DFT results

Calculations on tetragonal Pd3PtAu2 (#123) with r2SCAN meta-GGA yield a sizes of spin moments (with spin-orbit coupling, Pt) of 0.24 μB and a net spin moment (with spin-orbit coupling) of 0.59 μB per formula unit.
Calculations on LaMg2Sn (P4/mmm) with r2SCAN meta-GGA yield an electrons per atom (filled shells, La 5d) of 2.9, a band centre from the Fermi level (filled shells, La 5d) of -1.70 eV, an electrons per atom (filled shells, La 4f) of 0.1, a band centre from the Fermi level (filled shells, La 4f) of -1.13 eV, an electrons per atom (filled shells, Sn 5s) of 1.5 and a band centre from the Fermi level (filled shells, Sn 5s) of -7.27 eV.
Calculations on orthorhombic InGaNAs (#26) with GGA-PBEsol yield a shear modulus (Hill average) of 41.48 GPa, a Young's modulus (Hill average) of 108.7 GPa, a Poisson's ratio (Hill average) of 0.311, a Vickers hardness (empirical estimate) of 6.263 GPa, a longitudinal speed of sound in a polycrystal of 4.966 km/s and a transverse speed of sound in a polycrystal of 2.603 km/s.
With r2SCAN meta-GGA, we obtain for the (013) surface of orthorhombic RhPdSn (#62) a surface energy of 1.36 J/m2.
Calculations on cubic Sc3SiO (#221) with HSE06 hybrid DFT yield a calculated band gap of 0.00 eV.
With r2SCAN meta-GGA, we obtain for orthorhombic neodymium gallate a bulk modulus of 187 GPa. Experiment gives it a bulk modulus of 190 GPa (77 K, ultrasonic elastic constants).
With r²SCAN+U, we obtain for triclinic ZnNiP2O7 (#2) a shear modulus of 52.6 GPa, a Young's modulus of 138 GPa, a Poisson ratio of 0.31, a density of 4.14 g/cm³, a hydrostatic bulk modulus of 107 GPa and a universal anisotropy index of 1.1.
Calculations on hexagonal MoNi3 (#194) with HSEsol yield a density of states within about 0.2 eV of the Fermi level of 0.641 states/eV per atom.
Calculations on orthorhombic Sr2Sc2O5 (#55) (6 GPa) with OFR2 yield a calculated smallest direct gap of 3.014 eV.
Calculations on monoclinic C2HAg2ClN2S2 (#14) with r²SCAN+rVV10 yield a mean Bader basin volume (Ag) of 21.3 Å³, a mean Bader basin volume (C) of 9.3 Å³, a mean Bader basin volume (N) of 11.9 Å³, a mean Bader basin volume (H) of 5.2 Å³, a mean Bader basin volume (S) of 22.5 Å³ and a mean Bader basin volume (Cl) of 28.7 Å³.
Calculations on hexagonal Zr4AlC2Se (#187) with r2SCAN meta-GGA yield a unscreened plasma energy of free electrons of 3.01 eV, a least unscreened plasma energy over polarisations of 1.93 eV, a lowest plasmon of 18.84 eV, a sunlight absorbed by an opaque piece of 50 %, a daylight through a 10 nm film of 32 % and a width of hyperbolic range of 0.00 eV.
Calculations on tetragonal Ba4SrBr10 (#87) with r²SCAN+rVV10 yield a mean Bader basin volume (Ba) of 27.5 Å³, a mean Bader basin volume (Sr) of 20.2 Å³ and a mean Bader basin volume (Br) of 39.7 Å³.
Calculations on SrNiF4 (P21/c) with HSE06 hybrid DFT yield a calculated band gap of 6.37 eV.
With r²SCAN+rVV10, we obtain for NaGdBr4 (P-1) a mean spins with what they induce (Gd) of 7 μB.
With HSE06 hybrid DFT, we obtain for rhombohedral Li2TlAsI6 (#148) a calculated band gap of 2.63 eV.
Calculations on Hf3GeB4 (P-6m2) with r2SCAN meta-GGA yield a formation energy of -0.93 eV/atom.
Calculations on trigonal WMoSe4 (#164) with r²SCAN+rVV10 and r²SCAN yield an electron Frohlich coupling of 0.022, an electron polaron binding of 0.76 meV, an electron polaron mass of 0.64 m_e and a mean longitudinal polar phonon of 35 meV.
With r²SCAN+U, we obtain for BiMgCo3O8 (R-3m) (at 300 K) a frequency below which heat is carried in 100 nm grains (50%) of 132 cm-1 and a frequency below which heat is carried in 100 nm grains (90%) of 287 cm-1.
With HSE06 hybrid DFT, we obtain for tetragonal CsCd4Bi3 (#123) (with the lattice vectors of RbCd4Bi3) a density of states within about 0.2 eV of the Fermi level of 0.098 states/eV per atom.
Calculations on InB3P2Sb2 (P-4m2) with PET-OMat-S (machine-learned potential) yield a lowest optical phonon at the zone centre (negative if imaginary) of 76.79 cm⁻¹.
Calculations on Li_Mg in trigonal SrMg2Sb2 (#164) (at the allowed chemical potentials that minimize its formation energy) with r²SCAN+rVV10 with HSE06 band edges yield a formation energy with Fermi level in mid gap of -0.05 eV.
With r2SCAN meta-GGA, we obtain for stannite-type CFTSe a mean phonon frequency (Cu) of 118 cm-1, a mean phonon frequency (Fe) of 172 cm-1, a mean phonon frequency (Sn) of 134 cm-1 and a mean phonon frequency (Se) of 152 cm-1.
With r2SCAN meta-GGA, we obtain for hexagonal Sc4AlN3 (#194) a bulk modulus of 147 GPa.
Calculations on monoclinic Ba3Sr3S2Te2Se2 (#10) with LDA (VWN) yield a hole mass (harmonic mean over directions) of 0.425 m_e.
Calculations on orthorhombic CsP4N7 (#62) with r2SCAN meta-GGA yield a rms displacement along one axis at 298 K (Cs) of 0.085 Å, a rms displacement along one axis at 298 K (P) of 0.052 Å and a rms displacement along one axis at 298 K (N) of 0.071 Å.
Calculations on rhombohedral LaMg2Zn2Sn2 (#166) with r2SCAN meta-GGA yield an electrons per atom (filled shells, Sn 5s) of 1.6, a band centre from the Fermi level (filled shells, Sn 5s) of -8.11 eV, an electrons per atom (filled shells, Sn 5p) of 3.7 and a band centre from the Fermi level (filled shells, Sn 5p) of -3.11 eV.
Calculations on S_N in trigonal Hf3Zr3C4N2 (#164) (1/6 substitution) with HSE06 hybrid DFT yield a density of states within about 0.4 eV of the Fermi level of 0.154 states/eV per atom.
Calculations on monoclinic CH4Co2O7P2 (#15) with r²SCAN+rVV10 yield a gap slope with pressure of -12.5 meV/GPa, a calculated gap slope with log volume of 1.02 eV, a calculated least direct gap slope with log volume of 1.02 eV, a log moment slope with log volume of 0.02 and a hydrostatic bulk modulus of 81.5 GPa.
Calculations on rhombohedral FrRuF6 (#166) with r2SCAN meta-GGA yield a mean spins with what they induce (Ru) of 3 μB.
Calculations on electrons in BaLa2In2S7 (Pbam) with HSE06 with spin–orbit coupling yield a Seebeck coefficient at 600 K (doping 1e+18 per cm³) of -427 μV/K, a Seebeck coefficient at 600 K (doping 1e+19 per cm³) of -237 μV/K and a Seebeck coefficient at 600 K (doping 1e+20 per cm³) of -106 μV/K.
Calculations on orthorhombic Li5TiCl8 (#65) with r²SCAN+U shifted to the HSE06 gap yield an onset of direct absorption at 1 per μm of 4.55 eV, a calculated onset above band gap of 1.63 eV, an onset of direct absorption at 10 per μm of 4.66 eV, a direct absorption at 589 nm of 0.00 per μm and an efficiency of an ideal solar cell 0.5 μm thick by direct absorption of 0.0 %.
With PBEsol+DMFT, we obtain for MgPt4PdSb (P4/mmm) a largest lasting moment of a d shell in the paramagnet of 0.011 μB, a largest instantaneous moment of a d shell of 0.660 μB and a mass enhancement of the quasiparticles of 1.006.